Values from experiment

By experiment, one obtains for U3Sb4 (body-centred cubic, I-43d, Z = 4) a unit-cell volume of 756.8 Å³.

By experiment, one obtains for ScFe6Ge4 (R-3m, hexagonal axes, Z = 3, X-ray diffraction) a unit-cell volume of 447 Å³.

Measurements on DyHg2 (P6/mmm, 3 atoms per cell, diffraction) yield a unit-cell volume of 69.81 Å³.

Measurements on NbSe2Br2 (C2/m, 20 atoms per cell, 293 K, diffraction) yield a unit-cell volume of 511.5 Å³.

Measurements on BeTl2F4 (Pnma, 28 atoms per cell, 150 K, diffraction) yield a unit-cell volume of 466.8 Å³.

By experiment, one obtains for SnO2 (cassiterite, P42/mnm, 6 atoms per cell) a unit-cell volume of 70.36 Å³.

By experiment, one obtains for Na7Sr2Fe7F32 (Fddd, Z = 8, diffraction) a unit-cell volume of 5041 Å³.

By experiment, one obtains for GaN (zincblende, F-43m, 8 atoms per cell) a unit-cell volume of 91.34 Å³.

By experiment, one obtains for Eu2Mo2O7 (pyrochlore, Fd-3m, 88 atoms per cell) a unit-cell volume of 1118 Å³.

By experiment, one obtains for NpS (Fm-3m, Z = 4) a unit-cell volume of 168.8 Å³.

Measurements on UO3 (P-3m1, Z = 1, X-ray diffraction) yield a unit-cell volume of 56.92 Å³.

By experiment, one obtains for MgTe (wurtzite, P63mc, 4 atoms per cell) a unit-cell volume of 130.6 Å³.

By experiment, one obtains for Fe2VSi (L2_1, Fm-3m, Z = 4) a unit-cell volume of 182.8 Å³.

By experiment, one obtains for ZrPbO3 (Pbam, 40 atoms per cell, 300 K, diffraction) a unit-cell volume of 570.2 Å³.

Measurements on Ge3U (ordered Cu3Au type, Pm-3m, 4 atoms per cell) yield a unit-cell volume of 74.35 Å³.

By experiment, one obtains for Cs2TiCl6 (K2PtCl6 type, Fm-3m, Z = 4) a unit-cell volume of 1067 Å³.

Measurements on C13H18N2O7 (P1, Z = 1, diffraction) yield a unit-cell volume of 360.6 Å³.

Measurements on La8NiGe5 (Pmmn, Z = 8, diffraction) yield a unit-cell volume of 3252 Å³.

Measurements on V3Ge (β-W type, Pm-3n, 8 atoms per cell) yield a unit-cell volume of 107.8 Å³.

By experiment, one obtains for Nb2CS (P63/mmc, 8 atoms per cell, powder XRD) a unit-cell volume of 106.9 Å³.

By experiment, one obtains for CdAs2 (I4122, Z = 4, powder, X-ray diffraction) a unit-cell volume of 295.2 Å³.

Measurements on Na4UC3O11 (P-3c1, Z = 4, diffraction) yield a unit-cell volume of 969.2 Å³.

Measurements on Cs3AlTe3 (P21/c, Z = 4, 293 K, diffraction) yield a unit-cell volume of 1259 Å³.

By experiment, one obtains for C19H20INO3 (P1, 44 atoms per cell, 100 K, diffraction) a unit-cell volume of 441 Å³.

By experiment, one obtains for C10H10Cl4I2N2O2U (C2/m, 62 atoms per cell, 293 K, diffraction) a unit-cell volume of 943.7 Å³.

By experiment, one obtains for V2CoH4O8 (Pnma, Z = 4, 273 K, diffraction) a unit-cell volume of 706 Å³.

By experiment, one obtains for KAlF4 (P4/mbm, 12 atoms per cell, diffraction) a unit-cell volume of 156.6 Å³.

Measurements on FeCO3 (siderite, R-3c, hexagonal axes, Z = 6, single crystal, X-ray diffraction) yield a unit-cell volume of 293.2 Å³.

By experiment, one obtains for ThFe5 (P6/mmm, Z = 1, diffraction) a unit-cell volume of 92.03 Å³.

By experiment, one obtains for Al2Pb3F12 (P21/c, Z = 4, 293 K, diffraction) a unit-cell volume of 915.7 Å³.

Measurements on KB11C2ONH13 (C2/m, Z = 4, 173 K, diffraction) yield a unit-cell volume of 1151 Å³.

By experiment, one obtains for C8H6BrN (P-1, Z = 2, 296 K, diffraction) a unit-cell volume of 391.1 Å³.